HfW2O8 (hafnium tungstate) [C2/c] by r²SCAN+rVV10 -> largest eigenvalue of κ_lat (r2SCAN, phonon BTE, T = 300 K) 3.34 W m-1 K-1
ilmenite-type magnesium metagermanate by r²SCAN -> largest eigenvalue of κ_lat (r2SCAN, phonon BTE, T = 300 K) 18.22 W m-1 K-1, r2SCAN isotope effect P = (κ_pure − κ_nat)/κ_nat on the lattice thermal conductivity at 300 K 2.71 %
Y2O2Te (yttrium oxytelluride) [P-3m1], temperature: 300 by r²SCAN -> largest eigenvalue of κ_lat (r2SCAN, phonon BTE, T = 300 K) 10.89 W m-1 K-1, r2SCAN-BTE orientationally averaged lattice thermal conductivity at 300 K in the isotopically pure limit 10.85 W m-1 K-1, Γ_4ph/Γ_total of heat-carrying phonons at 300 K (r2SCAN, BTE) 5.0 %, phonon MFP at 50% of cumulative κL at 300 K from the Boltzmann transport equation with r2SCAN 35.3 nm, phononic thermal conductivity κph parallel to the crystallographic a axis at 300 K from the BTE at the r2SCAN level 10.89 W m-1 K-1, lattice thermal conductivity along the b axis at 300 K (BTE, r2SCAN) 10.89 W m-1 K-1
Bi3 In1 S6 [P2_1/m], temperature: 300 by r²SCAN -> largest eigenvalue of κ_lat (r2SCAN, phonon BTE, T = 300 K) 1.55 W m-1 K-1, r2SCAN-BTE orientationally averaged lattice thermal conductivity at 300 K in the isotopically pure limit 0.92 W m-1 K-1, Γ_4ph/Γ_total of heat-carrying phonons at 300 K (r2SCAN, BTE) 10.9 %, phonon MFP at 50% of cumulative κL at 300 K from the Boltzmann transport equation with r2SCAN 11.9 nm, phononic thermal conductivity κph parallel to the crystallographic a axis at 300 K from the BTE at the r2SCAN level 0.74 W m-1 K-1, lattice thermal conductivity along the b axis at 300 K (BTE, r2SCAN) 1.55 W m-1 K-1
C6 Si5 [R-3c], temperature: 300 by r²SCAN -> largest eigenvalue of κ_lat (r2SCAN, phonon BTE, T = 300 K) 139.58 W m-1 K-1, r2SCAN-BTE orientationally averaged lattice thermal conductivity at 300 K in the isotopically pure limit 145.56 W m-1 K-1, Γ_4ph/Γ_total of heat-carrying phonons at 300 K (r2SCAN, BTE) 1.0 %, phonon MFP at 50% of cumulative κL at 300 K from the Boltzmann transport equation with r2SCAN 420.7 nm, phononic thermal conductivity κph parallel to the crystallographic a axis at 300 K from the BTE at the r2SCAN level 139.49 W m-1 K-1, lattice thermal conductivity along the b axis at 300 K (BTE, r2SCAN) 139.49 W m-1 K-1
Ge2 Te3 [C2/c], temperature: 300, grain: 20 by r²SCAN+rVV10 -> largest eigenvalue of κ_lat (r2SCAN, phonon BTE, T = 300 K) 0.69 W m-1 K-1, r2SCAN-BTE orientationally averaged lattice thermal conductivity at 300 K in the isotopically pure limit 0.60 W m-1 K-1, Γ_4ph/Γ_total of heat-carrying phonons at 300 K (r2SCAN, BTE) 16.1 %, phonon MFP at 50% of cumulative κL at 300 K from the Boltzmann transport equation with r2SCAN 5.4 nm, phononic thermal conductivity κph parallel to the crystallographic a axis at 300 K from the BTE at the r2SCAN level 0.68 W m-1 K-1, lattice thermal conductivity along the b axis at 300 K (BTE, r2SCAN) 0.69 W m-1 K-1
Cd3 Mg1 S4 [Pmn2_1], temperature: 300 by r²SCAN+rVV10 -> largest eigenvalue of κ_lat (r2SCAN, phonon BTE, T = 300 K) 6.10 W m-1 K-1, r2SCAN-BTE orientationally averaged lattice thermal conductivity at 300 K in the isotopically pure limit 5.96 W m-1 K-1, Γ_4ph/Γ_total of heat-carrying phonons at 300 K (r2SCAN, BTE) 24.1 %, phonon MFP at 50% of cumulative κL at 300 K from the Boltzmann transport equation with r2SCAN 111.2 nm, phononic thermal conductivity κph parallel to the crystallographic a axis at 300 K from the BTE at the r2SCAN level 5.79 W m-1 K-1, lattice thermal conductivity along the b axis at 300 K (BTE, r2SCAN) 5.50 W m-1 K-1
K1 P1 Zn1 [P6_3/mmc], temperature: 300 by r²SCAN+rVV10 -> largest eigenvalue of κ_lat (r2SCAN, phonon BTE, T = 300 K) 8.93 W m-1 K-1, r2SCAN-BTE orientationally averaged lattice thermal conductivity at 300 K in the isotopically pure limit 7.32 W m-1 K-1, Γ_4ph/Γ_total of heat-carrying phonons at 300 K (r2SCAN, BTE) 21.0 %, phonon MFP at 50% of cumulative κL at 300 K from the Boltzmann transport equation with r2SCAN 22.1 nm, phononic thermal conductivity κph parallel to the crystallographic a axis at 300 K from the BTE at the r2SCAN level 8.93 W m-1 K-1, lattice thermal conductivity along the b axis at 300 K (BTE, r2SCAN) 8.93 W m-1 K-1
O4 Te1 Zn2 [P2_13], temperature: 300 by r²SCAN -> largest eigenvalue of κ_lat (r2SCAN, phonon BTE, T = 300 K) 1.44 W m-1 K-1, r2SCAN-BTE orientationally averaged lattice thermal conductivity at 300 K in the isotopically pure limit 1.44 W m-1 K-1, Γ_4ph/Γ_total of heat-carrying phonons at 300 K (r2SCAN, BTE) 18.1 %, phonon MFP at 50% of cumulative κL at 300 K from the Boltzmann transport equation with r2SCAN 24.3 nm, phononic thermal conductivity κph parallel to the crystallographic a axis at 300 K from the BTE at the r2SCAN level 1.44 W m-1 K-1, lattice thermal conductivity along the b axis at 300 K (BTE, r2SCAN) 1.44 W m-1 K-1
10H-SiC [P3m1] by r²SCAN -> largest eigenvalue of κ_lat (r2SCAN, phonon BTE, T = 300 K) 386.12 W m-1 K-1
Ge1 O6 Re2 [P-31m], temperature: 300 by r²SCAN -> largest eigenvalue of κ_lat (r2SCAN, phonon BTE, T = 300 K) 39.34 W m-1 K-1, r2SCAN-BTE orientationally averaged lattice thermal conductivity at 300 K in the isotopically pure limit 38.60 W m-1 K-1, Γ_4ph/Γ_total of heat-carrying phonons at 300 K (r2SCAN, BTE) 1.0 %, phonon MFP at 50% of cumulative κL at 300 K from the Boltzmann transport equation with r2SCAN 114.7 nm, phononic thermal conductivity κph parallel to the crystallographic a axis at 300 K from the BTE at the r2SCAN level 39.34 W m-1 K-1, lattice thermal conductivity along the b axis at 300 K (BTE, r2SCAN) 39.34 W m-1 K-1
Al4 Cd1 O7 [C2/c] by r²SCAN -> largest eigenvalue of κ_lat (r2SCAN, phonon BTE, T = 300 K) 10.27 W m-1 K-1
B1 Co1 O3 [P-31c] by r²SCAN -> largest eigenvalue of κ_lat (r2SCAN, phonon BTE, T = 300 K) 54.42 W m-1 K-1
2H delafossite copper aluminum dioxide by r²SCAN -> largest eigenvalue of κ_lat (r2SCAN, phonon BTE, T = 300 K) 80.00 W m-1 K-1, r2SCAN isotope effect P = (κ_pure − κ_nat)/κ_nat on the lattice thermal conductivity at 300 K 1.53 %
AlTaO4 (aluminum orthotantalate) [Pbcn], temperature: 300 by r²SCAN -> largest eigenvalue of κ_lat (r2SCAN, phonon BTE, T = 300 K) 14.02 W m-1 K-1, r2SCAN-BTE orientationally averaged lattice thermal conductivity at 300 K in the isotopically pure limit 11.23 W m-1 K-1, Γ_4ph/Γ_total of heat-carrying phonons at 300 K (r2SCAN, BTE) 4.7 %, phonon MFP at 50% of cumulative κL at 300 K from the Boltzmann transport equation with r2SCAN 48.3 nm, phononic thermal conductivity κph parallel to the crystallographic a axis at 300 K from the BTE at the r2SCAN level 14.02 W m-1 K-1, lattice thermal conductivity along the b axis at 300 K (BTE, r2SCAN) 6.91 W m-1 K-1 [measured: AlTaO4 (C2/m): thermal conductivity 3.9 W/(m K) (polycrystal, 94.5% dense, 298 K, laser flash with DSC heat capacity)]
MgCo2O4 (magnesium cobaltite) [Pnma] by r²SCAN -> largest eigenvalue of κ_lat (r2SCAN, phonon BTE, T = 300 K) 25.90 W m-1 K-1, r2SCAN lattice thermal conductivity to linear CTE ratio κL/α at 300 K 1.97 MW/m